We ran DFT-r2SCAN on Ca7K (space group Fm-3m, #225) and found that its mean interband contribution to Im ε between 800 and 2500 nm is 13.1, its ⟨σ_abs⟩/V over the 700–1350 nm band for a small sphere in H₂O is 6.0 μm² per μm³ and its ⟨σ_abs⟩/V over the 400–700 nm band for a small sphere in H₂O is 95.7 μm² per μm³. When VMnO4 (space group I41md, #109) is calculated with PBE+U, the mass per unit volume is 4.48 g/cc. We ran DFT-PBE on fluorite-type Ga2Au and found that its DOS near EF (about ±0.2 eV) is 0.326 states/eV per atom, its mean carrier speed at the Fermi energy is 11.34 10⁵ m/s, its Hill shear modulus is 15.82 GPa, its VRH Young's modulus is 44.02 GPa, its single-crystal elastic constant C11 is 80.67 GPa and its single-crystal elastic constant C12 is 60.77 GPa. We ran DFT-PBE on CsAl2I5Cl2 (space group Fdd2) and found that its mass per unit volume is 1.75 g/cc, its energy relative to competing phases is 15 meV per atom and its cohesion energy is 2.83 eV per atom. When hexagonal close-packed Lu is calculated with DFT-PBEsol, the mass per unit volume is 10.59 g/cc, the mean nearest-neighbor separation is 3.332 angstrom, the a is 3.441 angstrom, the cell parameter along the c axis is 5.349 angstrom and the mean Lu-site bond distance (CN = 12) is 3.387 angstrom. In experiments on Lu (P63/mmc), the density is 9.841 g/cm³ (293 K, given as specific gravity) and a = 3.503 Å. When Be2TeSe (space group I-42d, #122) is calculated with r2SCAN+rVV10, the mass per unit volume is 4.75 g/cc, the energy relative to competing phases is 27 meV per atom and the cohesion energy is 3.92 eV per atom. We ran DFT-r2SCAN on IrPSe (space group R3, #146) and found that its mass per unit volume is 10.11 g/cc, its energy relative to competing phases is 5 meV per atom and its cohesion energy is 5.10 eV per atom. Experimentally, IrPSe (pyrite type, P213) has a density of 10.3 g/cm³ (298 K, ordered, X-ray density). We ran DFT-PBE on Ni2Lu7 (space group C2/c, #15) and found that its heat of formation is -0.22 eV per atom. We ran DFT-r2SCAN on ZnBeS2 (space group P-4m2, #115) (uniaxial [100] strain of -2.4%) and found that its directional harmonic mean hole mass ⟨1/mh*⟩⁻¹ is 0.460 m0. When AlBN2 (space group P3m1, #156) is calculated with DFT-PBE, the calculated minimum vertical band gap is 4.908 eV. We ran DFT-PBEsol on BeTe (space group F-43m, #216) (uniaxial [111] strain of -1%) and found that its cell volume per atom is 21.9 Å^3/atom. We ran VASP (PBEsol with hybrid band edges) on Se-doped (10^16.5 cm⁻³) CuI alloyed with 20% CuBr and grown at 350 °C with an anion share of 0.81 and found that its log10 of the hole concentration in cm⁻³ is 18.93, its log10(compensating charge concentration [cm^-3]) is 18.41, its log10 of the solubility limit in cm⁻³ is 18.84 and its chemical potential excess over saturation is -0.151 eV. When TiNaS2 (space group R-3m, #166) is calculated with DFT-r2SCAN, the calculated E_gap is 0.00 eV. We ran DFT-r2SCAN on Co2B (space group I4/mcm, #140) and found that its mass per unit volume is 8.28 g/cc, its cohesion energy is 5.40 eV per atom and its density of states at the Fermi energy is 0.41 per eV per atom. When it is measured, the density is 8100 kg/m³, or 8.1 g/cm³. We ran PET-OMAD-S (machine-learned potential) on antifluorite K2S and found that its Hill shear modulus is 10.64 GPa, its VRH Young's modulus is 26.96 GPa, its single-crystal elastic constant C11 is 35.66 GPa, its single-crystal elastic constant C12 is 11.15 GPa, its single-crystal elastic constant C44 is 9.68 GPa and its Poisson's ratio (Hill) is 0.267. When rhombohedral BaTiO3 (space group R3m) (+1.5% biaxial strain in the (0001) plane) is calculated with DFT-HSE06, the calculated minimum vertical band gap is 4.239 eV. Experiment gives unstrained BaTiO3 (P4mm) a smallest direct gap of 3.05 eV (298 K, optical absorption). When shandite-type Ni3Sn2S2 (space group R-3m) (+0.75% biaxial strain in the (0001) plane) is calculated with DFT-r2SCAN, the cell volume per atom is 16.5 Å^3/atom. In the lab, unstrained Ni3Sn2S2 (R-3m) shows a volume of 16.25 Å³/atom (diffraction). We ran DFT-r2SCAN on Ni2N (space group P4/mmm) and found that its K0 is 248 GPa. When CdZn3Te2Se2 (space group Cmm2, #35) is calculated with DFT-r2SCAN, the mean Se–neighbor distance (4 nearest neighbors) is 2.542 angstrom. We ran a learned potential, quasi-harmonic to first order, on a structure that the potential relaxed and DFT didn't on TcLaSi2 (space group Cmcm, #63) and found that its direction-averaged linear CTE at 300 K (MLIP) is 8.2 ppm/K, its linear thermal expansivity α averaged over 300–1000 K with a machine-learned force field is 8.8 ppm/K, its average Grüneisen parameter at 300 K from a machine-learning potential is 1.42, its thermal pressure coefficient αK_T at 300 K (MLIP) is 2.75 MPa/K, its linear thermal expansion coefficient along the a axis at 300 K from a machine-learning potential is 5.8 ppm/K and its coefficient of thermal expansion in the b direction at 300 K calculated with a machine learning interatomic potential is 11.9 ppm/K. When Co3TbB2 (space group P6/mmm, #191) is calculated with DFT-r2SCAN, the heat of formation is -0.42 eV per atom. We ran PBEsol, quasi-harmonic to first order on AuLu3Rb2O6 (space group R-3m, #166) and found that its average linear thermal expansion coefficient at 300 K (PBEsol) is 10.6 ppm/K, its average αL (PBEsol, 300–1000 K) is 11.6 ppm/K and its GGA-PBEsol mean Grüneisen coefficient at 300 K is 1.38. When WRuN (space group P4/nmm, #129) is calculated with DFT (LDA), the DOS near EF (about ±0.2 eV) is 0.679 states/eV per atom. We ran DFT-PBEsol on GaAl2P2N (space group I-4m2) and found that its single-crystal elastic constant C13 is 83.25 GPa, its single-crystal elastic constant C33 is 126.2 GPa, its single-crystal elastic constant C44 is 72.59 GPa, its Poisson's ratio (Hill) is 0.271, its empirically predicted hardness HV is 8.834 GPa and its longitudinal sound velocity vl (polycrystalline) is 7.419 km s⁻¹.